First-principles data

1. CoRh2Al8 (Immm): r2SCAN meta-GGA E_above_hull 103 meV atom⁻¹, cohesive energy E_c 4.57 eV atom⁻¹, electronic DOS g(E_F) 0.26 per eV per atom, unrenormalised electronic heat capacity coefficient 6.8 mJ/(mol K²), mass density 5.03 g cm⁻³
2. Rh (P6_3/mmc, No. 194): DFT (PBEsol) S(298.15 K) 31.41 J/(mol K) [observed: Rh (Fm-3m): standard entropy 31.5 J/(mol K) (298.15 K, evaluated compilation)]
3. BeAl2SiN4 (I-42m): r2SCAN meta-GGA isochoric heat capacity C_V at T = 50 K 2.4 J/(mol K), isochoric heat capacity C_V at T = 100 K 17.6 J/(mol K), isochoric heat capacity C_V at T = 200 K 68.0 J/(mol K), isochoric heat capacity C_V at T = 298 K 111.2 J/(mol K), isochoric heat capacity C_V at T = 600 K 168.8 J/(mol K), isochoric heat capacity C_V at T = 1000 K 187.2 J/(mol K)
4. Sc4In2CN (P-3m1, No. 164): r2SCAN meta-GGA E_above_hull 59 meV atom⁻¹, cohesive energy E_c 5.17 eV atom⁻¹, electronic DOS g(E_F) 0.43 per eV per atom, unrenormalised electronic heat capacity coefficient 8.24 mJ/(mol K²), mass density 5.07 g cm⁻³
5. SrO (P6_3/mmc, No. 194): DFT (PBEsol) lowest zone-centre optic mode frequency (negative when imaginary) 117.3 1/cm, orientation-averaged linear thermal expansion coefficient α_L(300 K) 13.84 ppm/K, in-plane (⊥ c) coefficient of linear thermal expansion at 300 K 14.05 ppm/K, CTE ∥ c at 300 K 13.44 ppm/K, thermodynamic Grüneisen parameter γ_th at 300 K 1.675, heat capacity C_p at 300 K 45.60 J/(mol K) [observed: SrO (Fm-3m): linear thermal expansion coefficient 13.9 10⁻⁶/K (293 to 1473 K), Grüneisen parameter 1.74, heat capacity 45 J/(mol K) (298 K); SrO (rock salt, Fm-3m): linear thermal expansion coefficient 14.2 10⁻⁶/K, linear thermal expansion coefficient 13.72 10⁻⁶/K (293 to 593 K, X-ray diffraction)]
6. Sr3BN3 (P4/mmm): r2SCAN, harmonic, at constant volume harmonic vibrational heat capacity at 298 K calculated with r2SCAN 139.3 J/(mol K)
7. YTi4Ir5 (P4/mmm, No. 123): r2SCAN meta-GGA E_above_hull 62 meV atom⁻¹, cohesive energy E_c 6.75 eV atom⁻¹, electronic DOS g(E_F) 0.81 per eV per atom, unrenormalised electronic heat capacity coefficient 19.2 mJ/(mol K²), mass density 12.97 g cm⁻³, E_form (SOC) -0.895 eV atom⁻¹
8. Ti2AuSi2 (P4/mbm, No. 127): r2SCAN meta-GGA E_above_hull 28 meV atom⁻¹, cohesive energy E_c 5.03 eV atom⁻¹, electronic DOS g(E_F) 0.50 per eV per atom, unrenormalised electronic heat capacity coefficient 5.95 mJ/(mol K²), mass density 7.67 g cm⁻³, E_form (SOC) -0.627 eV atom⁻¹
9. SrBON (P21/c): r2SCAN meta-GGA isochoric heat capacity C_V at T = 50 K 11.6 J/(mol K), isochoric heat capacity C_V at T = 100 K 29.6 J/(mol K), isochoric heat capacity C_V at T = 200 K 50.0 J/(mol K), isochoric heat capacity C_V at T = 298 K 63.2 J/(mol K), isochoric heat capacity C_V at T = 600 K 84.4 J/(mol K), isochoric heat capacity C_V at T = 1000 K 93.2 J/(mol K)
10. NbW (P4/nmm): PET-OMAD-S (machine-learned potential) lowest zone-centre optic mode frequency (negative when imaginary) 119.7 1/cm, orientation-averaged linear thermal expansion coefficient α_L(300 K) 5.978 ppm/K, thermodynamic Grüneisen parameter γ_th at 300 K 1.590, heat capacity C_p at 300 K 47.74 J/(mol K), S(298.15 K) 66.24 J/(mol K)
11. Y5Sc4 (Fmmm, No. 69): r2SCAN meta-GGA E_above_hull 95 meV atom⁻¹, cohesive energy E_c 3.98 eV atom⁻¹, electronic DOS g(E_F) 1.00 per eV per atom, unrenormalised electronic heat capacity coefficient 21.24 mJ/(mol K²), mass density 3.87 g cm⁻³
12. TaZrV2N4 (Pmm2, No. 25): PBEsol+DMFT electronic specific heat coefficient 14.040 mJ/(mol K²)